First-principles data

We ran EAM (force field) on Cu2Al3 in P-3m1 (+2% biaxial strain in the (0001) plane) and found that its volume is 14.1 Å^3/atom.

We ran WC on Hf2TiN3 in C2/m and found that its volume is 10.9 Å^3/atom.

We ran DFT-r2SCAN on 2H-CuScO2 and found that its volume is 12.7 Å^3/atom. As measured, CuScO2 (P63/mmc) has a volume of 12.79 Å³/atom (250 K, diffraction).

We ran DFT-PBEsol on BiAsO3 in Pna21 and found that its volume is 16.7 Å^3/atom.

We ran DFT-PBE on Na8Pd9Pb3 in R-3m and found that its volume is 21.4 Å^3/atom.

When ordered Ge0.5Sn0.5S0.5Se0.5 in R3m is calculated with PET-OMAD-S (machine-learned potential), the volume is 22.8 Å^3/atom.

When Na7Pd2As in C2/m is calculated with DFT-r2SCAN, the volume is 27.0 Å^3/atom.

When LuTlSe2 in R-3m is calculated with SevenNet-0 (machine-learned potential), the volume is 28.5 Å^3/atom.

We ran DFT-PBE on NpPdSb in P63mc and found that its volume is 23.3 Å^3/atom.

When Al2GaN3 in P-3m1 is calculated with DFT-PBEsol, the volume is 8.7 Å^3/atom.

When ZnSnAs2P12 in Pnma is calculated with DFT-r2SCAN, the volume is 21.7 Å^3/atom.

We ran PBE+D3(BJ) on B1 BaTe (at 1 GPa) and found that its volume is 41.0 Å^3/atom. As measured, BaTe (Fm-3m) at ambient pressure has a volume of 42.62 Å³/atom (diffraction).

When K2PbGeI6 in Pc is calculated with DFT-r2SCAN, the volume is 42.7 Å^3/atom.

When Pb(BF4)2 in P-4 is calculated with r2SCAN+rVV10, the volume is 12.7 Å^3/atom.

When Si2N2O in Cmc21 is calculated with MACE-MPA-0 (machine-learned potential), the volume is 12.2 Å^3/atom. As measured, it has a volume of 11.81 Å³/atom (diffraction).

When hcp Mg in P63/mmc is calculated with DFT (LDA), the volume is 21.6 Å^3/atom. In experiments on it, the volume is 23.24 Å³/atom (diffraction).

We ran DFT-r2SCAN on Cs2Sr(O2)2 in I-42d and found that its volume is 20.5 Å^3/atom.

When WC-type HfS in P-6m2 is calculated with DFT-PBEsol, the volume is 16.6 Å^3/atom.

We ran r2SCAN+rVV10 on Th(PO2Cl2)(PO4) in P21/c and found that its volume is 16.5 Å^3/atom.

We ran revTPSS on zinc-blende BeSe in F-43m and found that its volume is 17.2 Å^3/atom.

When NaTaP2 in R-3m is calculated with DFT-PBEsol, the volume is 18.6 Å^3/atom.

When LiAgIn2Te4 in I-4 is calculated with DFT-PBEsol, the volume is 32.7 Å^3/atom.

We ran DFT-r2SCAN on Cs2MgPb in P4/nmm and found that its volume is 53.9 Å^3/atom.

When Cs2PdBi2 in Cmcm is calculated with DFT-HSE06, the volume is 42.9 Å^3/atom.

When LiAl2Cr3O8 in R3m is calculated with r2SCAN+U, the volume is 9.6 Å^3/atom.

When LiGaSi2N4 in Pmn21 is calculated with DFT-HSE06, the volume is 9.8 Å^3/atom.

We ran r2SCAN+rVV10 on BaMg2PbSn in P4/nmm and found that its volume is 29.5 Å^3/atom.

When AlSb (at 4 GPa) is calculated with DFT-r2SCAN, the volume is 27.6 Å^3/atom. Experimentally, AlSb (F-43m) at ambient pressure has a volume of 28.86 Å³/atom (diffraction).

We ran DFT-PBE on Li2BaTe2 in I4/mmm and found that its volume is 28.8 Å^3/atom.

When ZnCo2Ge in Fm-3m is calculated with DFT-r2SCAN, the volume is 11.4 Å^3/atom.

We ran r2SCAN+D3 on CuI in Fm-3m and found that its volume is 22.7 Å^3/atom. Experimentally, CuI (F-43m) has a volume of 29.08 Å³/atom (diffraction).

When CoBeB in P4/nmm is calculated with DFT-PBE, the volume is 7.6 Å^3/atom.